When Li8SeS3 (Pm-3m) is calculated with r2SCAN+rVV10, the average electron effective mass is 0.39 m_e.
When neutral interstitial O (O_i) in rhombohedral YCdInO4 (R3m) (28-atom cell, chemical potentials of the pure elements) is calculated with r2SCAN+D3(BJ), the E_f is 0.47 eV.
We ran r²SCAN on tetragonal ZrCu2Be2 (I4/mmm) and found that its magnetic moment is 0.00 μB per atom.
When TlSnF3 (R3m) is calculated with r2SCAN+rVV10, the enthalpy of formation is -2.19 eV/atom.
We ran r2SCAN+rVV10 on Cs2NbVO6 (P21/m) and found that its calculated density is 4.33 g cm⁻³, its energy above the convex hull of competing phases is 74 meV/atom and its cohesive energy is 5.66 eV/atom.
When tetragonal silver tetraiodomercurate(II) (Ag2HgI4) (I-42m) is calculated with HSE06, the calculated bandgap is 2.10 eV. Experimentally, Ag2HgI4 (I-4) has a band gap of 2.45 eV (nanostructure, diffuse reflectance).
When orthorhombic tungsten dioxydifluoride (WO2F2) (Fmm2) is calculated with r2SCAN+rVV10, the V/N is 12.4 Å³/atom.
We ran WC on a sheet of Ge2SSe and found that its softest optical mode frequency at q = 0 (negative if unstable) is 75.63 cm^-1.
When Ta2O5 (Cmmm) (-0.5% biaxial strain in the (100) plane) is calculated with r²SCAN, the hole effective mass (harmonic mean over directions) is 2.095 m_e, the strain energy E_s is 1.254 meV/atom and the ⟨σ_∥⟩ (tension positive) is -2.636 GPa.
When monoclinic SrGeS2 (P2_1/c) is calculated with r2SCANh, the calculated bandgap is 2.32 eV.
When sphalerite-type cadmium(II) telluride (under biaxial strain of +1.2% in the (001) plane) is calculated with PBE, the V/N is 36.6 Å³/atom. When unstrained CdTe (F-43m) is measured, the volume is 34.01 Å³/atom (diffraction).
When zinc blende indium monophosphide (under biaxial strain of -0.5% in the (001) plane) is calculated with PET-MAD-S 1.6 (machine-learned potential), the strain energy E_s is 0.332 meV/atom and the ⟨σ_∥⟩ (tension positive) is -0.410 GPa.